{"compound": "Lu2PbO4", "space_group": "Cmcm, no. 63", "method": "an optimally tuned hybrid (PBE-based, with a spin-orbit correction)", "computed energy difference ΔEg between the smallest direct and fundamental band gaps using the optimally tuned (OT) hybrid [eV]": 0.00}
{"compound": "hexagonal Cs2NaFeF6", "space_group": "R-3m", "experiment": "volume = 17.28 Å³/atom (diffraction)", "method": "r2SCAN+U", "atomic volume [Å3/atom]": 17.2}
{"compound": "Au2Lu", "space_group": "I4/mmm, no. 139", "method": "GGA-PBEsol", "resistivity ρ at 300 K [uOhm cm]": 8.0}
{"compound": "Mo4TaCo3N8", "space_group": "P63/mmc, no. 194", "method": "r²SCAN", "maximum local magnetic moment [μB]": 1.86, "magnetic polarization J [T]": 0.00, "energetic preference for ferromagnetism over the lowest-lying alternative ordering [meV per magnetic atom]": -46.8}
{"compound": "elemental ruthenium", "experiment": "band gap = 0 eV (hexagonal, a metal, no gap)", "method": "revTPSS", "computed E_gap [eV]": 0.00}
{"compound": "NH4NiCl3", "space_group": "P63, no. 173", "method": "r²SCAN", "density ρ [g/cm^3]": 2.44, "energy above the lowest-energy combination of other phases [meV atom⁻¹]": -2, "cohesive energy [eV/atom]": 3.32}
{"compound": "RbNaBe2B2O6", "space_group": "P-3m1, no. 164", "method": "HSE", "remark": "without LO-TO splitting", "highest Γ-point phonon frequency [cm-1]": 1326}
{"compound": "NdN", "space_group": "Fm-3m", "experiment": "density = 7.7 g/cm³ (X-ray density)", "method": "r²SCAN", "density ρ [g/cm^3]": 7.65, "energy above the lowest-energy combination of other phases [meV atom⁻¹]": -255}
{"compound": "Ag2LaLi2", "space_group": "I4/mmm, no. 139", "method": "r²SCAN", "density ρ [g/cm^3]": 5.66, "energy above the lowest-energy combination of other phases [meV atom⁻¹]": 60, "Fermi-level density of states [per eV per atom]": 0.66}
{"compound": "Ta5B4C", "space_group": "Pmmn, no. 59", "method": "GGA-PBE", "E_f [eV/atom]": -0.76}
{"compound": "gold(V) fluoride", "space_group": "C2/c, no. 15", "method": "r2SCAN+rVV10", "elastic shear modulus [GPa]": 14, "E-modulus [GPa]": 36}
{"compound": "magnesium scandium sulfide thiospinel", "experiment": "volume = 21.43 Å³/atom (diffraction)", "method": "r²SCAN", "atomic volume [Å3/atom]": 21.6}